Computed values

r²SCAN predicts that RuO2 (space group P42/mnm) (remark: The state that began with all its spins parallel has lost its moments, and lies 31 meV per spin above this order in r2SCAN, which is far less than parallel spins do in the model. So its spins don't follow the model, and none of these values can be relied on) has a Weiss temperature of -587 K.

r²SCAN gives Pt2Ag2B (space group No. 127) a ρλ along the worst axis of 34.7 ×10⁻¹⁶ Ω m².

r²SCAN predicts that Ba2RuCuGa6 (space group No. 166) has a mean ε2 over 800–2500 nm (interband only, no Drude term) of 40.

HSE predicts that NaNi2AtO6 (space group No. 146) has a size of the largest magnetic moment inside any nickel atomic sphere of 1.70 μ_B.

r²SCAN predicts that Cu16Zn7MnSn8Se24S8 (space group No. 1) (remark: the magnetic order is undecided) has a maximum on-site magnetic moment of 4.15 μ_B, a saturation magnetisation μ_0M_s of 0.04 T and a FM stabilisation energy against the most favourable competing order of 0.0 meV per magnetic atom.

HSE06 + SOC gives holes in Bi2MgTe4 (space group R-3m) a max. power factor/τ (T = 300 K) of 14 ×10¹⁰ W/(m K² s).

HSE gives NaVH3BP2O10 (space group No. 15) a calculated smallest direct band-gap energy E_g,dir of 3.51 eV.

r²SCAN predicts that CaMg11Pd (space group No. 12) has an optical reflectivity R at 450 nm of 78 %, an optical reflectivity R at 550 nm of 79 %, an optical reflectivity R at 633 nm of 79 % and an optical reflectivity R at 650 nm of 79 %.

r²SCAN predicts that In5HfN6 (space group No. 12) has an average In-site bond length (6 nearest neighbors) of 2.370 Å.

TASK gives B8 magnesium telluride ((0001) biaxial strain, ε_∥ = +4.5%, ε_⊥ = 0) a calculated direct gap E_g,dir of 3.252 eV. In experiments on unstrained MgTe (F-43m), the band gap is 3.5 eV (quoted in the Experimental column of Table 1).

non-SCC DFTB (tight binding) gives orthorhombic tridymite (silicon(IV) oxide) (space group No. 20) (uniaxial strain ε = -2% along [001]) a mean atomic volume of 14 Å^3/atom. In experiments on unstrained SiO2 (C2221), the volume is 15.08 Å³/atom (diffraction).

rev-vdW-DF2 predicts that the (010) surface of IrPTe (space group Pca21) (18.2 Å film) has a conduction band minimum below the vacuum level of 4.6 eV.

r²SCAN predicts that Zr3NiIrPtAl3 (space group No. 174) has a heat of formation of -1.0 eV/atom.

r2SCAN+rVV10 shifted to the HSE06 gap gives SrSiAs2 (space group No. 15) a long-wavelength refractive index of 3.00, a clamped-ion dielectric permittivity ε(∞) of 8.97, a refractive index at a wavelength of 589 nm of 3.47, a long-wavelength refractive-index anisotropy of 0.057, a birefringence Δn at 589 nm of 0.113 and a lowest photon energy with direct absorption coefficient α_dir ≥ 1 μm⁻¹ of 1.97 eV.

BLYP predicts that MgSnTe2 (space group No. 166) (at a pressure of 2 GPa) has a calculated bandgap of 0.0 eV.

r2SCAN + SOC gives WMo3Fe8 (space group No. 156) a magnetocrystalline anisotropy energy per unit volume of -0.87 MJ/m³, a MAE of -0.11 meV per magnetic atom and a spin magnetization μ₀M of 1.59 T.